Simulation summary

Rh4Pd2In2C in P4/mmm
functional: DFT-r2SCAN
Pd-site V_zz: -3.76 ×10²¹ V/m²
Pd quadrupolar asymmetry parameter η_Q: 0.55
absolute value of the nuclear quadrupole coupling constant of palladium: 59.9 MHz
maximum palladium nuclear quadrupole resonance (NQR) frequency: 17.1 MHz
In-site V_zz: 1.54 ×10²¹ V/m²
In quadrupolar asymmetry parameter η_Q: 0.00

La3Pd2Sn4 in C2/m, monoclinic
functional: DFT-r2SCAN
Pd-site V_zz: 1.47 ×10²¹ V/m²
Pd quadrupolar asymmetry parameter η_Q: 0.61
absolute value of the nuclear quadrupole coupling constant of palladium: 23.4 MHz
maximum palladium nuclear quadrupole resonance (NQR) frequency: 6.61 MHz

Ti5Mn4Al in P4/mmm
functional: DFT-r2SCAN
Al-site V_zz: -0.51 ×10²¹ V/m²
Al quadrupolar asymmetry parameter η_Q: 0.00
absolute value of the nuclear quadrupole coupling constant of aluminum: 1.80 MHz
maximum aluminum nuclear quadrupole resonance (NQR) frequency: 0.539 MHz

YMg2Au4In in R-3m, rhombohedral
functional: DFT-r2SCAN
Y-site V_zz: -2.32 ×10²¹ V/m²
Y quadrupolar asymmetry parameter η_Q: 0.00
Mg-site V_zz: 1.70 ×10²¹ V/m²
Mg quadrupolar asymmetry parameter η_Q: 0.00
absolute value of the nuclear quadrupole coupling constant of magnesium: 8.20 MHz
maximum magnesium nuclear quadrupole resonance (NQR) frequency: 2.46 MHz

Ga in Cmcm
functional: DFT-r2SCAN
Ga-site V_zz: 3.21 ×10²¹ V/m²
Ga quadrupolar asymmetry parameter η_Q: 0.31
absolute value of the nuclear quadrupole coupling constant of gallium: 13.3 MHz
maximum gallium nuclear quadrupole resonance (NQR) frequency: 6.74 MHz
experimental value: Ga (Cmce): field gradient asymmetry 0.171 (for Ga, at 285 K, by nuclear quadrupole resonance), quadrupole coupling 21.648 MHz (for Ga, for ⁶⁹Ga, at 285 K, by nuclear quadrupole resonance)

Mn3CoAs2 in P-4m2, tetragonal
functional: DFT-r2SCAN
Co-site V_zz: 7.84 ×10²¹ V/m²
Co quadrupolar asymmetry parameter η_Q: 0.00
absolute value of the nuclear quadrupole coupling constant of cobalt: 79.6 MHz
maximum cobalt nuclear quadrupole resonance (NQR) frequency: 17.1 MHz
As-site V_zz: 3.32 ×10²¹ V/m²
As quadrupolar asymmetry parameter η_Q: 0.27

barium bismuth oxide (BaBiO3) in R-3, rhombohedral
functional: DFT-r2SCAN
O-site V_zz: 9.78 ×10²¹ V/m²
O quadrupolar asymmetry parameter η_Q: 0.23
absolute value of the nuclear quadrupole coupling constant of oxygen: 6.05 MHz
maximum oxygen nuclear quadrupole resonance (NQR) frequency: 1.80 MHz

Sr2Sc2Sn2O in I4/mmm, tetragonal
functional: DFT-r2SCAN
Sr-site V_zz: 2.32 ×10²¹ V/m²
Sr quadrupolar asymmetry parameter η_Q: 0.00
absolute value of the nuclear quadrupole coupling constant of strontium: 17.1 MHz
maximum strontium nuclear quadrupole resonance (NQR) frequency: 2.85 MHz
Sc-site V_zz: -0.95 ×10²¹ V/m²
Sc quadrupolar asymmetry parameter η_Q: 0.79

Cu2AlGeTe4 in I-42m, tetragonal
functional: r2SCAN+rVV10
Cu-site V_zz: -0.57 ×10²¹ V/m²
Cu quadrupolar asymmetry parameter η_Q: 0.00
absolute value of the nuclear quadrupole coupling constant of copper: 3.03 MHz
maximum copper nuclear quadrupole resonance (NQR) frequency: 1.52 MHz
Al-site V_zz: -0.56 ×10²¹ V/m²
Al quadrupolar asymmetry parameter η_Q: 0.00

γ-ZrNiH3
functional: DFT-r2SCAN
Zr-site V_zz: 3.33 ×10²¹ V/m²
Zr quadrupolar asymmetry parameter η_Q: 0.77
absolute value of the nuclear quadrupole coupling constant of zirconium: 14.2 MHz
maximum zirconium nuclear quadrupole resonance (NQR) frequency: 3.89 MHz
Ni-site V_zz: 2.06 ×10²¹ V/m²
Ni quadrupolar asymmetry parameter η_Q: 0.13

TlBaCrCl6 in P-31c
functional: r2SCAN+U+rVV10
Cr-site V_zz: -0.097 ×10²¹ V/m²
Cr quadrupolar asymmetry parameter η_Q: 0.00
absolute value of the nuclear quadrupole coupling constant of chromium: 0.352 MHz
maximum chromium nuclear quadrupole resonance (NQR) frequency: 0.176 MHz
Cl-site V_zz: 11.5 ×10²¹ V/m²
Cl quadrupolar asymmetry parameter η_Q: 0.34

Ba2SbO2SI in P21/m
functional: r2SCAN+rVV10
I-site V_zz: -4.15 ×10²¹ V/m²
I quadrupolar asymmetry parameter η_Q: 0.87
absolute value of the nuclear quadrupole coupling constant of iodine: 69.0 MHz
maximum iodine nuclear quadrupole resonance (NQR) frequency: 18.6 MHz

AlCrTe4 in P2/m, monoclinic
functional: r2SCAN+rVV10
Al-site V_zz: 0.36 ×10²¹ V/m²
Al quadrupolar asymmetry parameter η_Q: 0.67
absolute value of the nuclear quadrupole coupling constant of aluminum: 1.28 MHz
maximum aluminum nuclear quadrupole resonance (NQR) frequency: 0.357 MHz
Cr-site V_zz: -0.90 ×10²¹ V/m²
Cr quadrupolar asymmetry parameter η_Q: 0.80

VRhB3 in Cmcm, orthorhombic
functional: DFT-r2SCAN
V-site V_zz: 1.69 ×10²¹ V/m²
V quadrupolar asymmetry parameter η_Q: 0.18
absolute value of the nuclear quadrupole coupling constant of vanadium: 2.13 MHz
maximum vanadium nuclear quadrupole resonance (NQR) frequency: 0.454 MHz
Rh-site V_zz: 2.12 ×10²¹ V/m²
Rh quadrupolar asymmetry parameter η_Q: 0.99

LaAlO3 in Imma
functional: DFT-r2SCAN
La-site V_zz: -2.76 ×10²¹ V/m²
La quadrupolar asymmetry parameter η_Q: 0.69
absolute value of the nuclear quadrupole coupling constant of lanthanum: 13.8 MHz
maximum lanthanum nuclear quadrupole resonance (NQR) frequency: 2.80 MHz
Al-site V_zz: 0.039 ×10²¹ V/m²
Al quadrupolar asymmetry parameter η_Q: 0.85
experimental value: LaAlO3 (R-3c): quadrupole coupling 7.1 MHz (for La, give or take 0.4, for ¹³⁹La, by nuclear magnetic resonance, on a powder)

Ni2ZnGa in P4/mmm, tetragonal
functional: DFT-r2SCAN
Ni-site V_zz: -2.19 ×10²¹ V/m²
Ni quadrupolar asymmetry parameter η_Q: 0.23
absolute value of the nuclear quadrupole coupling constant of nickel: 8.56 MHz
maximum nickel nuclear quadrupole resonance (NQR) frequency: 4.32 MHz
Zn-site V_zz: -2.10 ×10²¹ V/m²
Zn quadrupolar asymmetry parameter η_Q: 0.00